DFT results

compound, symmetry, case, method, result, experimental value
BaTaN2, "Cmce, #64", -, r²SCAN shifted to the HSE06 gap, calculated absorption onset relative to the band gap 0.17 eV; energy at which direct absorption first reaches 10 per micrometre 0.75 eV; photovoltaic efficiency limit of a 0.5 μm film from direct optical transitions 9.3 %, -
B19 VPt, "Pmma, #51", at 300 K, r2SCAN, median vg of heat-carrying phonons along the κ_max direction 2.1 km/s; median lifetime of the phonons responsible for heat conduction along the easiest heat-flow direction 13 ps, -
C4H5N3, C2/c, -, r²SCAN+rVV10 shifted to the HSE06 gap, static refractive index n(0) 1.84; high-frequency dielectric constant 3.40; n(589 nm) 1.92; static electronic birefringence 0.549; birefringence value (Δn) at λ = 589 nm 0.629; Abbe number 15, -
ScHfCu4Ga2, "P4/mmm, #123", -, r2SCAN, optical reflectivity at a wavelength of 589 nm 67.91 %; n(589 nm) 2.004; absorption index k at 589 nm 3.995; n(193 nm) 1.322; absorption index k at 193 nm 2.390, -
PdPtAuCu2, "Cm, #8", at 10 GPa, r2SCAN, D(E) averaged from about 0.2 eV below to about 0.2 eV above EF 0.377 states/eV per atom, -
MnCu2SiS4, Pmn21, -, PBEsol, highest Γ-point phonon frequency of the simulation cell 503.7 cm-1; maximum atom-resolved spin moment 4.045 μ_B, "ordered moment = 4.1 μB (for Mn, 2 K, neutron powder diffraction)"
SnZrPtSTe4Se, Cm, -, PBEsol, compression modulus 37 GPa, -
TiPoO4, "P2/c, #13", -, r²SCANh, formation energy -2.2 eV atom⁻¹, -